r2SCAN predicts that AgAl (space group P4/nmm) has a color coordinate L* of 86, an a* coordinate in CIELAB color space of 2, a CIE 1976 b* coordinate of -2 and a chroma in the CIE L*a*b* colour space of 3.

r2SCAN+U gives Sr3HfV2O9 (space group C2) an elastic constant C11 of 303 GPa, an elastic constant C12 of 94.9 GPa, an elastic constant C13 of 100 GPa, an elastic constant C22 of 305 GPa, an elastic constant C23 of 103 GPa and an elastic constant C33 of 300 GPa.

r2SCAN with HSE06 band edges gives Al vacancy in AlVO4 (space group P-1) (site 2i at 0.46 0.38 0.71) (remark: further charges may be stable) a (2+/+) double donor level above the valence band of 0.17 eV, a (2+/+) double donor level below the conduction band of 4.54 eV, a (+/0) donor level above the valence band of 0.82 eV, a (+/0) donor level below the conduction band of 3.90 eV, a (0/-) acceptor level above the valence band of 1.74 eV and a (0/-) acceptor level below the conduction band of 2.98 eV.

r2SCAN gives Sc3HfZn4 (space group P4/mmm) an unscreened Drude plasma frequency ħω_p of 3.56 eV, a minimum unscreened plasma energy over polarizations of 2.73 eV, a lowest bulk plasmon energy of 13.83 eV, a solar absorptance at zero transmittance of 48 %, a T_vis of a 10 nm film of 24 % and a hyperbolic window width of 0.00 eV.

r2SCAN predicts that IrPt2Zn4 (space group Cmmm) has a reflectivity at 450 nm of 55 %, a reflectivity at 550 nm of 64 %, a reflectivity at 633 nm of 65 % and a reflectivity at 650 nm of 64 %.

PBEsol gives a (100) surface slab of Au4Ag5In (about 7 Å thick (on the ordered crystal's own axes)) an a of 4.105 Å, a cell length b of 5.780 Å, a ⟨dNN⟩ of 2.795 Å and a separation of the outermost nuclei along the surface normal of 5.676 Å.

r2SCAN+rVV10 gives Cs3K2CuP2 (space group R-3m) a Cu–P nearest-neighbor distance of 2.23 Å, a K–P nearest-neighbor distance of 3.32 Å, a Cs–Cu nearest-neighbor distance of 3.46 Å and a Cs–K nearest-neighbor distance of 3.61 Å.

r2SCAN predicts that crystalline Zr3AlC4 on amorphous HfO2 with 4.5 O/nm² between them (remark: a learned potential made the glass) has a metal work function after separation from the dielectric of 4.695 eV.

r2SCAN predicts that Nd3Si2O8Cl (space group Pnma) has a bulk modulus K of 119 GPa.

r2SCAN predicts that CuInF5 (space group C2/c) (remark: without LO-TO splitting) has a highest Γ-point phonon frequency of 586 cm⁻¹.

HSE06 gives a Cr-for-In substitution (Cr_In) in AuInS (space group P21/c) a (0/-) acceptor level above the valence band of 0.65 eV and a (0/-) acceptor level below the conduction band of 0.73 eV.

HSE06 + SOC predicts that CdP2 (space group I4122) has a thermopower S (undoped, T = 900 K) of -220 uV/K.

r2SCAN gives La2Au4GaGe3 (space group P-4m2) a Bader partial charge averaged over La sites of 1.64 e, a Bader partial charge averaged over Au sites of -0.95 e, a Bader partial charge averaged over Ga sites of 0.35 e and a Bader partial charge averaged over Ge sites of 0.05 e.

r2SCAN+U predicts that Mn3VO8 (space group Cmc21) has a net magnetization of 0.00 μB per atom.

RPA@r2SCAN gives Zr3NbN4 (space group Pm-3m) (remark: doubtful: the cell and its end members may not have kept one structure) an enthalpy of mixing ΔH_mix from the Fm-3m end members ZrN and NbN of 2.760 meV per atom.

r2SCAN predicts that Sc2RhIr (space group P4/mmm) has a scandium 3d occupation number per atom of 1.8, a DOS-weighted average of E − EF over occupied Sc 3d states of -2.91 eV, a rhodium 4d occupation number per atom of 8.4, a DOS-weighted average of E − EF over occupied Rh 4d states of -2.95 eV, an iridium 5d occupation number per atom of 8.1 and a DOS-weighted average of E − EF over occupied Ir 5d states of -3.16 eV.

r2SCAN predicts that Hf2Fe3Ir (space group R-3m) has a color coordinate L* of 81, an a* coordinate in CIELAB color space of 3, a CIE 1976 b* coordinate of 4 and a chroma in the CIE L*a*b* colour space of 5.

MS-B86bl predicts that Ge2Si (space group P-62m) has an enthalpy of formation of 0.41 eV per atom.

r2SCAN gives Na4MgIn3 (space group P-4m2) an EFG Vzz (Mg) of -0.36 ×10²¹ V/m², an EFG asymmetry parameter η at the Mg site of 0.00, a Mg NQCC (absolute value) of 1.75 MHz and a highest nuclear quadrupole resonance frequency of magnesium of 0.524 MHz.

r2SCAN gives Nb14MoZn (space group P4/mmm) a ρλ product along the least favorable axis of 8.52 ×10⁻¹⁶ Ω m².

r2SCAN+rVV10 predicts that a (10-14) slab of WMoTe4 (space group P-6m2) (remark: may be polar) has an E_surf of 0.75 J m-2.

r2SCAN+rVV10 gives a (010) slab of Mg2CdTe3 (space group Cc) (MgCdTe2-terminated, with Mg2Te2 beneath) an E_surf of 0.43 J m-2.

r2SCAN predicts that iron thiophosphate (space group C2/m) has a μ_spin(Fe) of 3.43 μB. In experiments on it, the ordered moment is 4.52 μB (monoclinic layered, single crystal, for Fe, 2 K, single-crystal neutron diffraction).

r2SCAN + SOC predicts that p-type transport in Cu2GaAlO4 (space group P-3m1) has a thermoelectric power (TEP) at 900 K with doping of 1e+18 per cubic centimetre of 900 uV/K, a thermoelectric power (TEP) at 900 K with doping of 1e+19 per cubic centimetre of 702 uV/K, a thermoelectric power (TEP) at 900 K with doping of 1e+20 per cubic centimetre of 504 uV/K and a thermoelectric power (TEP) at 900 K with doping of 1e+21 per cubic centimetre of 303 uV/K.

r2SCAN+rVV10 gives C36H26Cl2N2O8 (space group P-1) an electron effective mass for density of states calculations of 7.1 m0, an electron effective density of states (Nc) at 300 K of 4.8e+20 per cm³, an energy of the next conduction band above the lowest one of 0.03 eV, a hole effective mass mp* of 3.0 m0, a density-of-states mass md* for holes of 4.4 m0 and an effective density of states for holes at T = 300 K of 2.3e+20 per cm³.

PBEsol+SOC predicts that SmInTeSe (space group R3m) has an electronic density of states near the Fermi level (within about 0.2 eV) of 2.888 states/eV per atom, a maximum local spin moment of 5.314 μB and a maximum absolute site-resolved orbital moment m_orb of 2.074 μB.

HSE06 predicts that CaAg2ZrF8 (space group I-4) has a theoretical lowest direct bandgap of 4.37 eV and a theoretical SOC-corrected band gap of 4.31 eV.

r2SCAN predicts that CrS (space group F-43m) (remark: the magnetic order is undecided) has a net magnetization of 2.00 μB per atom.

r2SCAN predicts that LaZrNi2P2 (space group P-3m1) has a nickel 3d occupation number per atom of 8.9, a DOS-weighted average of E − EF over occupied Ni 3d states of -2.28 eV, a phosphorus 3p occupation number per atom of 3.9 and a DOS-weighted average of E − EF over occupied P 3p states of -4.11 eV.

r2SCAN predicts that WBeB (space group Cmcm) has a ρ of 10.89 g cm⁻³, a cohesive energy per atom of 6.00 eV per atom and a density of states at the Fermi level of 0.566 per eV per atom.

r2SCAN gives V6MoRh (space group Cmmm) a ρλ product along the least favorable axis of 9.63 ×10⁻¹⁶ Ω m².

r2SCAN predicts that K2GaAlSn4 (space group P21) (temperature: 300) has a κph ∥ c (300 K, BTE, r2SCAN) of 1.32 W/m-K.